DFT results

## Cs₂Cu₂PuO₆ (space group R3̄m)
HSE results
calculated lowest direct bandgap: 1.58 eV

## pyrite-type silicon diphosphide
LDA results
volume per atom: 15.1 Å^3/atom
observed: volume 15.28 Å³/atom (diffraction)

## SrNb₂O₅ (space group Cmmm)
r²SCAN results
volume per atom: 12.4 Å^3/atom

## Y₂AuCd (space group Fm3̄m)
PET-MAD-S 1.6 (machine-learned potential) results
remark: without LO-TO splitting
ω_max(Γ): 153 cm⁻¹

## Cu₈Sn (space group I4/mmm)
GGA-PBEsol results
volume per atom: 12.4 Å^3/atom

## P63/mmc Tb(0001) on Pnma Zr3N4(100)
r2SCAN+rVV10 results
shortest interfacial contact distance: 2.17 Å
interfacial dipole energy: -0.25 eV

## MgNiF5 (space group P21/c)
r2SCAN+U results
energy offset ΔE to the next same-spin valence band: 0.00 eV

## CsRbK₂MgAs₂ (space group R3m)
HSE results
average electron effective mass: 0.25 m₀

## Tl₃Tb₂SbSe₆ (space group C2/m)
r2SCAN+rVV10 results
volume per atom: 28.6 Å^3/atom

## K₃Pd₈Hg (space group P6₃/mmc)
r²SCAN results
calculated band gap: 0.00 eV

## NiIrTeO₆ (space group P3̄1c)
r2SCAN+U results
Ni-projected spin moment magnitude from a calculation with spin-orbit coupling: 1.73 Bohr magnetons

## ZrTi₃Nb₃, film, in (001) orientation,, ca. 15 Å thick, in the ordered crystal's own setting, outermost Zr sites occupied by Sc
HSE12s results
workfunction: 3.14 eV

## Sr2Ca2In2N (space group I41/amd)
r²SCAN results
average Bader volume of Sr: 20.7 Å³
average Bader volume of Ca: 16.3 Å³
average Bader volume of In: 48.2 Å³
average Bader volume of N: 21.7 Å³

## NbAsP (space group P2/m), superlattice, 1/1 stacking
r²SCAN results
volume per atom: 17.1 Å^3/atom

## half-Heusler ScPtSb (space group F4̄3m), Sb vacancy defect (Vac_Sb), optimal growth conditions for forming the defect
r2SCAN with HSE06 band edges results
remark: further charges may be stable
defect formation energy of the +2 charge state for EF at the valence band edge: 3.98 eV
defect formation energy of the 0 charge state for EF at the valence band edge: 3.30 eV
defect formation energy of the -1 charge state for EF at the valence band edge: 3.56 eV
defect formation energy of the -2 charge state for EF at the valence band edge: 4.05 eV
defect formation energy of the -3 charge state for EF at the valence band edge: 5.01 eV

## LiCu2TaSeS3 (space group C2)
GGA-PBEsol results
remark: doubtful
hole effective mass mh* harmonically averaged over directions: 0.791 m₀